First-principles data

We ran PET-OMat-S (machine-learned potential) on Cr2PtAu5 (space group I4/mmm) and found that its arithmetic mean of the Voigt and Reuss shear moduli is 31.91 GPa, its Young's modulus E in the Hill approximation is 87.78 GPa, its elastic constant C11 is 157.0 GPa, its elastic constant C12 is 88.32 GPa, its elastic constant C13 is 107.9 GPa and its elastic constant C33 is 134.9 GPa.
We ran r2SCAN with HSE06's shift on amorphous Ta54Si34Ti12 oxide (remark: a learned potential made the glass) and found that its theoretical Tauc-plot optical bandgap is 4.674 eV and its refractive index n at λ = 633 nm is 1.921.
When an O_i center in CaTa2O(P4O13)(P2O7) (space group No. 12) (at the defect's most favorable μ limit) is calculated with r2SCAN with HSE06 band edges, the E_form (E_F at midgap) is 2.02 eV.
We ran PBEsol + SOC on Pt3Sn4 (space group No. 166) and found that its λ_e-ph is 0.47, its share of the total EPC constant due to the three lowest-frequency phonon branches is 43 %, its T_c is 0.42 K, its T_c^aniso is 0.51 K, its McMillan superconducting critical temperature is 0.50 K and its T_c^AD is 0.50 K.
When Hf2ZrSe4Te2 (space group No. 164) (+0.5% isotropic strain within the (0001) plane) is calculated with rev-vdW-DF2, the theoretical bandgap energy is 0.0 eV.
We ran r2SCAN+rVV10 on In2ThSnTe4 (space group P2/m) and found that its mean Bader basin volume V_Bader of In is 29.9 Å³, its mean Bader basin volume V_Bader of Th is 24.7 Å³, its mean Bader basin volume V_Bader of Sn is 26.2 Å³ and its mean Bader basin volume V_Bader of Te is 41.9 Å³.
When zirconium titanate (space group No. 119) is calculated with PBEsol+U, the theoretical lowest direct band-gap energy E_dir is 2.908 eV. Experiment gives ZrTiO4 (alloy, Pbcn) a band gap of 3.65 eV (diffuse reflectance at room temperature).
When Zr4FeAg (space group No. 124) is calculated with r2SCAN + SOC, the anisotropy constant K is -0.086 MJ/m³ and the magnetocrystalline energy is -0.065 meV per magnetic atom.